First-principles data

At the HSE06 level, monoclinic C7H5ClO2Ru (P21/c) shows a computed electronic band gap of 4.06 eV.
At the r²SCAN level, trigonal Ti2ScN3 (P-3m1) shows a D_calc of 5.047 g/cm3, an average nearest-neighbor distance of 2.143 Å, an a-axis length of 3.051 Å, a lattice parameter c of 7.459 Å and an average nearest-neighbor distance at the 6-coordinate Ti site of 2.132 Å.
According to r²SCAN, triclinic TiAgF6 (P-1) has an electron density-of-states effective mass of 17 m_e, a N_c at room temperature of 1.8e+21 per cm³, an energy difference from the first conduction band to the next with the same spin of 2.64 eV, an effective mass of a hole (m*_h) of 9.2 m_e, a hole DOS mass m_dh of 10 m_e and an effective DOS N_v (T = 300 K) of 7.9e+20 per cm³.
At the PBEsol ΔSCF, scaled to measurement level, monoclinic Gd(C2H3O2)2(HCO2)·2H2O (P21/m) shows an estimated position of the lowest-energy 4f–5d absorption of trivalent cerium of 3.65 eV.
At the r2SCAN+rVV10 level, orthorhombic AsPS3 (Ima2) shows an effective electron mass in the c direction of 0.42 m_e, an electron effective mass along [100] of 1.3 m_e and a b-axis electron effective mass of 1.4 m_e.
According to r2SCAN+rVV10, C15H9NO3 (P-1) has an E_above_hull of 245 meV atom⁻¹, a cohesive energy of 5.51 eV/atom and a D_calc of 1.62 g/cm3.
According to r²SCAN, K2NiF4-type SnBa2O4 has a thermal expansion contribution to the band gap temperature coefficient at room temperature of -0.28 meV/K, a ΔE_g from zero-point lattice expansion of -52 meV and a thermal expansion contribution to the band gap renormalization at room temperature (including zero-point expansion) of -110 meV.
According to HISS, BaSnAs (P21/m) (remark: doubtful) has a DOS within ~0.2 eV of E_F of 0.321 states/eV per atom.
According to r²SCAN, tetragonal CdLiAsS4 (I-4) has a bandgap (r2SCAN, SOC not included) of 2.41 eV.
According to HSE06 + spin-orbit coupling, the Al0.75Ga0.25As0.1875Sb0.8125/Al0.5625Ga0.4375As0.125Sb0.875 heterojunction grown on GaSb(110) has a conduction band step from Al0.75Ga0.25As0.1875Sb0.8125 to Al0.5625Ga0.4375As0.125Sb0.875 of -0.059 eV, a valence band step from Al0.5625Ga0.4375As0.125Sb0.875 to Al0.75Ga0.25As0.1875Sb0.8125 of -0.120 eV, a computed energy gap of Al0.75Ga0.25As0.1875Sb0.8125 of 1.411 eV and a computed energy gap of Al0.5625Ga0.4375As0.125Sb0.875 of 1.233 eV.
At the r2SCAN+rVV10 level, monoclinic Sr3Tl2I8 (C2/m) shows a volume of 47.9 Å³ per atom.
According to r²SCAN, the (013) face of orthorhombic NiMoSi (Pnma) (without spin polarization) has a surface formation energy of 2.54 J/m^2.
At the r2SCAN+rVV10 level, monoclinic C6H6N4S4 (C2/c) shows an E_above_hull of 284 meV atom⁻¹, a cohesive energy of 4.48 eV/atom and a D_calc of 1.76 g/cm3.
According to PBEsol, rhombohedral AgBa2As (R-3m) has a single-crystal elastic constant C13 of 17.82 GPa, a single-crystal elastic constant C33 of 25.53 GPa, a single-crystal elastic constant C44 of 16.56 GPa, a ν_H of 0.281, a v_L (polycrystal) of 2.786 km/s and an aggregate shear-wave velocity V_S of 1.539 km/s.
According to r²SCAN, orthorhombic In4RuSr (Pmma) has a volume of 24.4 Å³ per atom.
According to r²SCAN, hexagonal InBeLa3S7 (P63) (at 300 kelvin) has a percentage ratio of third-order to harmonic forces under classical thermal sampling of 19, a percent of heat-carrying phonon scattering due to four-phonon processes of 5 and a percentage contribution of tunneling to thermal conductivity of 14.